{"formula": "MgWRh2", "sg": "P4/mmm, tetragonal", "case": "(100) in-plane biaxial strain of +1.5%", "xc": "HSE06", "calculated band gap [eV]": 0.00}
{"formula": "LiCrSi2O6 pyroxene", "sg": "P2_1/c, monoclinic", "xc": "r²SCAN+U", "largest spin moment within a sphere [μB]": 2.39, "best other order less best altermagnet [meV per magnetic atom]": -0.8, "measured": "ordered moment 2.06 μB (monoclinic pyroxene, low-temperature, powder, for Cr, neutron diffraction)"}
{"formula": "Cs2MnP2O7", "sg": "Pnma, orthorhombic", "xc": "r²SCAN+U", "rms displacement along one axis at 0 K (Cs) [Å]": 0.048, "rms displacement along one axis at 0 K (Mn) [Å]": 0.046, "rms displacement along one axis at 0 K (P) [Å]": 0.046, "rms displacement along one axis at 0 K (O) [Å]": 0.069}
{"formula": "InP5", "sg": "Pmc2_1, orthorhombic", "xc": "r²SCAN + spin-orbit coupling", "remark": "The undoped crystal's own electrons and holes change the coefficient by 10 μV/K or more up to 10¹⁸ per cm³ at 600 K and up to 10¹⁹ at 900 K, and the second set's often at heavier doping and lower temperature too. Those values hang on the gap, and on giving electrons and holes the same relaxation time. r2SCAN usually makes a gap too narrow. HSE06 gives these bands a gap of 0.90 eV", "undoped Seebeck coefficient (300 K) [μV/K]": -254, "undoped Seebeck coefficient (600 K) [μV/K]": -62, "undoped Seebeck coefficient (900 K) [μV/K]": -5}
{"formula": "GaIn4P2As3", "sg": "Imm2, orthorhombic", "case": "(001) in-plane biaxial strain of +2%", "xc": "PBEsol", "energy relative to the unstrained cell [meV/atom]": 5.207, "mean in-plane stress, positive in tension [GPa]": 1.563}
{"formula": "Rb4Tc6S13", "sg": "C2/c, monoclinic", "xc": "r²SCAN", "elastic constant (C11) [GPa]": 38.1, "elastic constant (C12) [GPa]": 22.9, "elastic constant (C13) [GPa]": 21.2, "elastic constant (C22) [GPa]": 53.0, "elastic constant (C23) [GPa]": 13.8, "elastic constant (C33) [GPa]": 53.7}
{"formula": "KMgPuCl6", "sg": "P-31c, trigonal", "xc": "r²SCAN+rVV10", "formation energy [eV per atom]": -2.35}
{"formula": "D022 TaAl3", "case": "Zr atom occupying a Ta lattice site (Zr_Ta), 1/9 substitution", "xc": "r²SCAN+SOC", "substitution energy [eV]": -0.45}
{"formula": "Mg2NiAu", "sg": "P4/mmm, tetragonal", "xc": "r²SCAN", "magnetic moment [μB per atom]": 0.00}
{"formula": "Mg2RhPt2(103) surface", "sg": "I4/mmm, tetragonal", "xc": "PBEsol", "surface energy [J/m²]": 1.66}
{"formula": "MgZn2TeO6", "sg": "C2/c, monoclinic", "case": "at a temperature of 300 K", "xc": "r²SCAN", "lattice thermal conductivity within one 100 nm grain (a) [W/(m K)]": 3.0, "lattice thermal conductivity within one 100 nm grain (b) [W/(m K)]": 2.9, "lattice thermal conductivity within one 100 nm grain (c) [W/(m K)]": 2.3}
{"formula": "CoOs(NH3)6(SCN)6", "sg": "P-1, triclinic", "case": "189Os nuclear gamma resonance (NGR) spectrum", "xc": "r²SCAN+rVV10", "isomer shift against a source of ¹⁸⁹Ir (Os) [mm/s]": 1.06}